Calculated properties

Q: What does LDA give for YAl (space group Cmcm)?
A: The volume is 23 Å³/atom.

Task: estimate the r²SCAN result for CaGaGeIr₂ (space group P4/nmm, #129).
Answer: unscreened plasma energy of free electrons 4.16 eV, least unscreened plasma energy over polarisations 3.67 eV, lowest plasmon 14.77 eV, sunlight absorbed by an opaque piece 42 %, daylight through a 10 nm film 25 % and width of hyperbolic range 0.00 eV

Q: What does r²SCAN+rVV10 give for I₆NpTl (space group C2/m, #12)?
A: The mean electron mass is 3.80 m_e.

Task: estimate the r²SCAN and r²SCAN+rVV10 result for AsBaCuS₄ (space group I4̄, #82) (remark: signs depend on the cell's orientation).
Answer: ions' part of the Pockels coefficient (r51) 4.28 pm/V, ions' part of the Pockels coefficient (r41) 5.66 pm/V, ions' part of the Pockels coefficient (r13) 1.27 pm/V and ions' part of the Pockels coefficient (r63) 0.25 pm/V

Q: What does r²SCAN+rVV10 give for C14H21NO4 (space group P-1)?
A: The mean Bader charge (C) is 0.26 e, the mean Bader charge (H) is 0.05 e, the mean Bader charge (O) is -1.02 e and the mean Bader charge (N) is -0.57 e.

Task: estimate the r²SCAN result for amorphous W-B-Ta-Si (27 at.% B, 15 at.% Ta and 8 at.% Si, balance W) (remark: a learned potential made the glass; this method failed its lab check).
Answer: total thermal conductivity (600 K) 8.84 W/(m K)

Task: estimate the r²SCAN+U result for CaFeO₆SnSr (space group F4̄3m, #216).
Answer: net moment 0.4 μB/atom

In the lab, Co2GaMn (Fm-3m) shows a net moment of 1.02 μB/atom (at 5 K, by SQUID magnetometry, on a single crystal).
Task: estimate the r²SCAN+SOC result for Co₂GaMn (space group P4/mmm, #123).
Answer: spin magnetisation 1.12 T

Task: estimate the r²SCAN result for CoSbSc (space group F4̄3m, #216).
Answer: bulk modulus 93 GPa

Q: What does r²SCAN give for Ca₃SrZn₈ (space group P3m1, #156)?
A: The mean Bader charge (Sr) is 1.21 e, the mean Bader charge (Ca) is 1.29 e and the mean Bader charge (Zn) is -0.64 e.

Task: estimate the r²SCAN result for Sr2MgGe2O7 (space group P-421m).
Answer: density 4.27 g/cm³, energy above competing phases -10 meV/atom and cohesive energy 5.36 eV/atom

Q: What does r²SCAN give for SnTi₂ (space group Cmcm, #63)?
A: The colour CIELAB (L*) is 76, the colour CIELAB (a*) is 2, the colour CIELAB (b*) is 1 and the colour CIELAB (C*) is 2.